Calculated properties

1. AlCu4Ga3Sc2 (space group P-4m2, #115): DFT-r2SCAN states at the Fermi level 0.48 per eV per atom
2. RbScCr2O8 (space group P-3m1), (0001) surface, ending in half a plane of Rb over O, from the bulk band edges: DFT-HSE06 surface electron affinity 3.32 eV
3. AgGdTe2 (space group P-42_1m, #113): DFT-r2SCAN volume 30.5 Å³ per atom
4. Cd4MgSe5 (space group I-4, #82), hydrogen interstitial defect (H_i): r2SCAN+rVV10 with HSE06 band edges transition level above valence band (+1/-1) 1.65 eV, transition level below conduction band (+1/-1) 0.29 eV
5. Nb3Sc2Si3 (space group Amm2, #38): DFT-r2SCAN mean Bader basin volume (Sc) 11.6 Å³, mean Bader basin volume (Nb) 17.0 Å³, mean Bader basin volume (Si) 21.4 Å³
6. α-HC(NH2)2SnI3 (space group Amm2, #38): DFT-r2SCAN volume 21.5 Å³ per atom [experiment: volume 21.13 Å³/atom (340 K, diffraction)]
7. Ba2MnN3 (space group P-1): PBEsol+DMFT largest lasting moment of a d shell in the paramagnet 0.605 μB, largest instantaneous moment of a d shell 1.908 μB, mass enhancement of the quasiparticles 1.567
8. barite (BaO4S), (210)-oriented surface, O termination above O and BaSO2, from the bulk band edges: DFT-r2SCAN surface ionization energy 7.72 eV
9. CdK6O4 (space group P6_3mc, #186): DFT-r2SCAN electron Frohlich coupling 2.44, electron polaron binding 111 meV, electron polaron mass 0.70 m_e, mean longitudinal polar phonon 44 meV
10. Pm-3m Cu3Au(100) on F-43m ZnS(100), fit 2: r2SCAN+rVV10 shortest distance across 2.29 Å, interface dipole -1.90 eV
11. double perovskite Ba2InO6Sb: DFT-r2SCAN bulk modulus 149 GPa
12. MgO13Te6 (space group R-3, #148): r2SCAN shifted to the HSE06 gap refractive index at long wavelengths 2.16, electronic permittivity 4.68, refractive index at 589 nm 2.24, birefringence at long wavelengths 0.083, birefringence at 589 nm 0.104, Abbe number 21
13. alpha-O2Te, copper interstitial defect (Cu_i): r2SCAN with HSE06 band edges transition level above valence band (+3/+2) 0.23 eV, transition level below conduction band (+3/+2) 3.93 eV, transition level above valence band (+2/+1) 1.48 eV, transition level below conduction band (+2/+1) 2.68 eV, transition level above valence band (+1/-1) 2.86 eV, transition level below conduction band (+1/-1) 1.30 eV
14. CaMgNi10 (space group Pmmm, #47): DFT-r2SCAN energy of formation -0.03 eV per atom
15. LaMg8 (space group I4/mmm), (301) surface: DFT-r2SCAN work function 3.51 eV
16. Pt2Ga3/c-BN(110) stack: r2SCAN with HSE06 band edges (remark: this method failed its lab check) electron barrier 2.43 eV, hole barrier 3.35 eV